Simulation summary

HgTe (F-43m) by DFT (PBE) (remark: without LO-TO splitting) -> highest zone-center phonon 96 cm-1 [measured: HgTe (zinc blende, F-43m): highest zone-centre phonon = 116 cm⁻¹ (film, 1.5 K, resonant Raman scattering)]
monoclinic Y6CN2S3 (C2/m) by DFT (r2SCAN) -> elastic constant (C44) 95.4 GPa, elastic constant (C55) 94.9 GPa, elastic constant (C66) 79.2 GPa, elastic constant (C15) -16.6 GPa, elastic constant (C25) 16.9 GPa, elastic constant (C35) 0.5 GPa
triclinic C6H9BrN4O (P-1) by r²SCAN+rVV10 -> electrons per atom (filled shells, C 2p) 2.8, band centre from the valence band top (filled shells, C 2p) -5.40 eV, electrons per atom (filled shells, H 1s) 0.6, band centre from the valence band top (filled shells, H 1s) -7.69 eV, electrons per atom (filled shells, O 2p) 5.0, band centre from the valence band top (filled shells, O 2p) -4.85 eV
monoclinic AuAsO4 (C2/c) by DFT (r2SCAN) -> highest polar longitudinal frequency 877 cm-1
monoclinic Ba2GdMoO6 (C2/m) by r²SCAN+U -> electrons per atom (filled shells, Mo 4d) 3.4, band centre from the valence band top (filled shells, Mo 4d) -4.81 eV, electrons per atom (filled shells, O 2p) 5.0, band centre from the valence band top (filled shells, O 2p) -3.35 eV
tetragonal NbMnPd2 (P4/mmm) by DFT (r2SCAN) -> field gradient Vzz (Nb) 1.09 ×10²¹ V/m², field gradient's asymmetry (Nb) 0.00, quadrupole coupling size (Nb) 8.44 MHz, highest NQR line (Nb) 1.41 MHz, field gradient Vzz (Mn) 0.18 ×10²¹ V/m², field gradient's asymmetry (Mn) 0.00
Sr12Bi5P2 (C2/m) by r²SCAN+rVV10 -> computed band gap with spin-orbit coupling 0.00 eV
tetragonal Ag2ScInS4 (I-4) by DFT (r2SCAN) -> elastic constant (C16) -0.2 GPa